Within PBEsol, IrO₂ in P4₂/mnm, no. 136 (-2.25% biaxial strain parallel to (100)) is found to have a volume of 10 A^3/atom. In the lab, unstrained IrO2 (P42/mnm) shows a volume of 10.68 Å³/atom (diffraction). InSiTe₃ in P-31m, no. 162 was studied in rev-vdW-DF2, where its calculated VBM–CBM gap equals 0.2 eV. Mn₅Ba₃O₈ in P-4, no. 81 was studied in r2SCAN+U, where its density equals 5.13 g/cc and its formation energy with respect to competing phases equals 117 meV per atom. Within PET-OMAD-S (machine-learned potential), B1 PbS (at 3 gigapascals) is found to have a volume of 24 A^3/atom. Experiment gives PbS (Fm-3m) at ambient pressure a volume of 26.06 Å³/atom (250 K, diffraction).